| Compound | Symmetry | System | Method | Result | lab value |
|---|---|---|---|---|---|
| HfZr2TiO8 | P2 | sulfur at the oxygen position (SO) (site 2 of 4), 1 of 32 replaced | DFT-r2SCAN | a 5.579 angstrom; b 5.589 angstrom; c-axis length 5.914 angstrom; doped-site bond distance d_avg, averaged over the 3 nearest neighbours 2.435 angstrom; relative change in mean atomic volume 1.110 % | - |
| periclase (magnesium oxide) | - | (111)-plane biaxial strain: -2.4% | DFT-PBEsol | a 4.161 angstrom; D_calc 3.718 g/cm³; mean NN distance 2.081 angstrom; shortest bond length from O to its first coordination sphere 2.081 angstrom; maximum distance from O to its first-shell neighbors 2.081 angstrom; strain perpendicular to the (111) plane 0.839 % | unstrained MgO (magnesia, Fm-3m): density 3.58 g/cm³; unstrained MgO (rock salt, Fm-3m): a = 4.203 Å (298 K) |
| B2 IrAl | Pm-3m | at 5 GPa | DFT-PBEsol | a 2.971 angstrom; D_calc 13.87 g/cm³; mean NN distance 2.573 angstrom; shortest bond length from Ir to its first coordination sphere 2.573 angstrom; maximum distance from Ir to its first-shell neighbors 2.573 angstrom; ΔV/V -1.902 % | IrAl (CsCl type, Pm-3m) at ambient pressure: a = 2.983 Å; IrAl (Pm-3m) at ambient pressure: density 13.709 g/cm³ (X-ray) |
| ScGaAl2N4 | P4mm | under uniaxial strain of -1% in the [001] direction | DFT-PBEsol | a 3.010 angstrom; c-axis length 8.273 angstrom; D_calc 4.978 g/cm³; mean NN distance 2.001 angstrom; shortest bond length from Sc to its first coordination sphere 2.129 angstrom; maximum distance from Sc to its first-shell neighbors 2.201 angstrom | - |
| antiperovskite Sc3AlC | - | - | DFT-PBEsol | a 4.471 angstrom; D_calc 3.230 g/cm³; mean NN distance 2.421 angstrom | a = 4.48 Å (perovskite) |
| sodium indate | R-3m | (0001)-plane biaxial strain: +1.2% | DFT-PBEsol | a 3.278 angstrom; c-axis length 16.27 angstrom; D_calc 5.588 g/cm³; mean NN distance 2.274 angstrom; shortest bond length from O to its first coordination sphere 2.215 angstrom; maximum distance from O to its first-shell neighbors 2.453 angstrom | unstrained NaInO2 (CsCl2I type, R-3m): a = 3.235, c = 16.35 Å |
| LaIn3 | Pm-3m | - | DFT-PBEsol | a 4.710 angstrom; D_calc 7.681 g/cm³; mean NN distance 3.331 angstrom | a = 4.732 Å |
| KMgSb | P4/nmm | - | DFT-PBEsol | a 4.781 angstrom; c-axis length 8.217 angstrom; D_calc 3.274 g/cm³; mean NN distance 3.141 angstrom; mean nearest-neighbour (NN) distance of antimony for a coordination number of 4 2.915 angstrom | a = 4.812, c = 8.202 Å |